Calculated properties

AlFe6Si5 (space group Immm, #71)
functional: DFT-r2SCAN
modulus of rigidity (G): 167 GPa
modulus of elasticity: 414 GPa
Poisson's ratio ν: 0.24
ρ: 6.77 g cm⁻³
bulk modulus of elasticity: 268 GPa
elastic anisotropy index Aᵁ: 0.01

Co9Ge8Sn (space group P-6m2, #187)
functional: DFT-r2SCAN
modulus of rigidity (G): 99 GPa
modulus of elasticity: 250 GPa

AgGaHg2Te4 (space group I-42m, #121)
functional: r2SCAN+rVV10
modulus of rigidity (G): 15 GPa
modulus of elasticity: 41 GPa

B2BaRh2 (space group Fddd, #70)
functional: DFT-r2SCAN
modulus of rigidity (G): 59.5 GPa
modulus of elasticity: 156 GPa
Poisson's ratio ν: 0.31
ρ: 7.57 g cm⁻³
bulk modulus of elasticity: 136 GPa
elastic anisotropy index Aᵁ: 0.30

Y3Mg3PdCuZn (space group P-6)
functional: DFT-r2SCAN
modulus of rigidity (G): 25.7 GPa
modulus of elasticity: 68.0 GPa
Poisson's ratio ν: 0.32
ρ: 4.85 g cm⁻³
bulk modulus of elasticity: 64.4 GPa
elastic anisotropy index Aᵁ: 1.0

Ba7CsNb4O24Sc4 (space group P-43m, #215)
functional: DFT-r2SCAN
modulus of rigidity (G): 93 GPa
modulus of elasticity: 232 GPa

scandium metaphosphate (ScP3O9) (space group Cc, #9)
functional: DFT-r2SCAN
modulus of rigidity (G): 39 GPa
modulus of elasticity: 93 GPa

NaTc3P2 (space group C2/m)
functional: DFT-r2SCAN
modulus of rigidity (G): 29 GPa
modulus of elasticity: 77 GPa

Be2N3P (space group Cmc2_1, #36)
functional: DFT-r2SCAN
modulus of rigidity (G): 195 GPa
modulus of elasticity: 456 GPa
Poisson's ratio ν: 0.17
ρ: 3.23 g cm⁻³
bulk modulus of elasticity: 231 GPa
elastic anisotropy index Aᵁ: 0.10

RbNaHgF6 (space group P312)
functional: DFT-r2SCAN
modulus of rigidity (G): 7.6 GPa
modulus of elasticity: 20.5 GPa
Poisson's ratio ν: 0.34
ρ: 4.02 g cm⁻³
bulk modulus of elasticity: 21.1 GPa
elastic anisotropy index Aᵁ: 1.6

Ca(HSeO4)2·H2O (space group P21/c)
functional: r2SCAN+rVV10
modulus of rigidity (G): 23.6 GPa
modulus of elasticity: 58.8 GPa
Poisson's ratio ν: 0.24
ρ: 3.33 g cm⁻³
bulk modulus of elasticity: 37.1 GPa
elastic anisotropy index Aᵁ: 0.39

AgGaAl14 (space group Amm2)
functional: DFT-r2SCAN
modulus of rigidity (G): 32.2 GPa
modulus of elasticity: 86.4 GPa
Poisson's ratio ν: 0.34
ρ: 3.58 g cm⁻³
bulk modulus of elasticity: 90.2 GPa
elastic anisotropy index Aᵁ: 0.09

Ba2Gd2Co4O11 (space group P2/m)
functional: r2SCAN+U
modulus of rigidity (G): 75.1 GPa
modulus of elasticity: 193 GPa
Poisson's ratio ν: 0.28
ρ: 7.14 g cm⁻³
bulk modulus of elasticity: 148 GPa
elastic anisotropy index Aᵁ: 0.19

caesium tetrathiomolybdate (Cs2MoS4) (space group Pnma, #62)
functional: r2SCAN+rVV10
modulus of rigidity (G): 9.2 GPa
modulus of elasticity: 23.4 GPa
Poisson's ratio ν: 0.27
ρ: 3.55 g cm⁻³
bulk modulus of elasticity: 17.1 GPa
elastic anisotropy index Aᵁ: 0.12

CoGe4Pt3Y2 (space group P-4m2, #115)
functional: DFT-r2SCAN
modulus of rigidity (G): 38.3 GPa
modulus of elasticity: 105 GPa
Poisson's ratio ν: 0.37
ρ: 10.3 g cm⁻³
bulk modulus of elasticity: 138 GPa
elastic anisotropy index Aᵁ: 0.61

InSbBr6 (space group C2)
functional: r2SCAN+rVV10
modulus of rigidity (G): 7.5 GPa
modulus of elasticity: 19.1 GPa
Poisson's ratio ν: 0.27
ρ: 4.60 g cm⁻³
bulk modulus of elasticity: 13.5 GPa
elastic anisotropy index Aᵁ: 0.54

N3Nb4Os2 (space group R3m, #160)
functional: DFT (LDA)
modulus of rigidity (G): 120 GPa
modulus of elasticity: 322 GPa

C-type gadolinium sesquioxide
functional: DFT-r2SCAN
modulus of rigidity (G): 58.7 GPa
modulus of elasticity: 155 GPa
Poisson's ratio ν: 0.32
ρ: 7.64 g cm⁻³
bulk modulus of elasticity: 141 GPa
elastic anisotropy index Aᵁ: 0.12
observed: shear modulus 55 GPa (cubic, 293 K), Young's modulus 124 GPa (293 K), Poisson's ratio 0.276 (cubic, 293 K), density 7.41 g/cm³ (288 to 298 K), bulk modulus 125 GPa (powder, equation of state)

Ag2Cr2Se6Ti (space group P-31m, #162)
functional: DFT-r2SCAN
modulus of rigidity (G): 19.3 GPa
modulus of elasticity: 52.8 GPa
Poisson's ratio ν: 0.36
ρ: 6.01 g cm⁻³
bulk modulus of elasticity: 63.8 GPa
elastic anisotropy index Aᵁ: 2.3

LaPRh3 (space group I4mm, #107)
functional: DFT-r2SCAN
modulus of rigidity (G): 48 GPa
modulus of elasticity: 132 GPa

Fe5Ni2Ir (space group I4/mmm)
functional: DFT-r2SCAN
modulus of rigidity (G): 76.9 GPa
modulus of elasticity: 204 GPa
Poisson's ratio ν: 0.33
ρ: 10 g cm⁻³
bulk modulus of elasticity: 198 GPa
elastic anisotropy index Aᵁ: 1.4

K3PO4 (space group Pnma)
functional: DFT-r2SCAN
modulus of rigidity (G): 21.2 GPa
modulus of elasticity: 54.5 GPa
Poisson's ratio ν: 0.29
ρ: 2.63 g cm⁻³
bulk modulus of elasticity: 42.6 GPa
elastic anisotropy index Aᵁ: 0.23
observed: density 2.564 g/cm³ (rhombic, specific gravity)

O7P2RbTi (space group P2_1/c, #14)
functional: r2SCAN+U
modulus of rigidity (G): 37.3 GPa
modulus of elasticity: 91.3 GPa
Poisson's ratio ν: 0.22
ρ: 3.28 g cm⁻³
bulk modulus of elasticity: 54.0 GPa
elastic anisotropy index Aᵁ: 0.75

calcite-type ScBO3 (space group R-3c)
functional: DFT-r2SCAN
modulus of rigidity (G): 86.0 GPa
modulus of elasticity: 222 GPa
Poisson's ratio ν: 0.29
ρ: 3.44 g cm⁻³
bulk modulus of elasticity: 170 GPa
elastic anisotropy index Aᵁ: 0.73
observed: density 3.45 g/cm³ (calcite type), bulk modulus 166 GPa (synchrotron powder XRD in a diamond anvil cell at room temperature)

NbTi5Zn4 (space group P4/mmm, #123)
functional: DFT-r2SCAN
modulus of rigidity (G): 41.7 GPa
modulus of elasticity: 112 GPa
Poisson's ratio ν: 0.34
ρ: 6.20 g cm⁻³
bulk modulus of elasticity: 115 GPa
elastic anisotropy index Aᵁ: 6.1

CsO8P2Sb (space group P-3, #147)
functional: DFT-r2SCAN
modulus of rigidity (G): 28.7 GPa
modulus of elasticity: 66.8 GPa
Poisson's ratio ν: 0.16
ρ: 3.91 g cm⁻³
bulk modulus of elasticity: 30.9 GPa
elastic anisotropy index Aᵁ: 1.1

C24H26N4 (space group P-1)
functional: r2SCAN+rVV10
modulus of rigidity (G): 4.7 GPa
modulus of elasticity: 12.4 GPa
Poisson's ratio ν: 0.33
ρ: 1.27 g cm⁻³
bulk modulus of elasticity: 11.2 GPa
elastic anisotropy index Aᵁ: 4.7

B2Fe2Th (space group P6_222, #180)
functional: DFT-r2SCAN
modulus of rigidity (G): 63 GPa
modulus of elasticity: 169 GPa

Ca2Cu2Mg (space group C2/c, #15)
functional: DFT-r2SCAN
modulus of rigidity (G): 18.8 GPa
modulus of elasticity: 49.0 GPa
Poisson's ratio ν: 0.30
ρ: 3.33 g cm⁻³
bulk modulus of elasticity: 41.2 GPa
elastic anisotropy index Aᵁ: 0.40

Au2InMg4 (space group R-3m, #166)
functional: DFT-r2SCAN
modulus of rigidity (G): 21.5 GPa
modulus of elasticity: 57.9 GPa
Poisson's ratio ν: 0.35
ρ: 7.11 g cm⁻³
bulk modulus of elasticity: 62.7 GPa
elastic anisotropy index Aᵁ: 2.4

CoGa4Ir3 (space group I4/mmm, #139)
functional: DFT-r2SCAN
modulus of rigidity (G): 68.5 GPa
modulus of elasticity: 186 GPa
Poisson's ratio ν: 0.36
ρ: 14.1 g cm⁻³
bulk modulus of elasticity: 222 GPa
elastic anisotropy index Aᵁ: 0.75

B2ClLaO4 (space group P-1, #2)
functional: DFT-r2SCAN
modulus of rigidity (G): 36.7 GPa
modulus of elasticity: 95.3 GPa
Poisson's ratio ν: 0.30
ρ: 3.98 g cm⁻³
bulk modulus of elasticity: 72.4 GPa
elastic anisotropy index Aᵁ: 3.1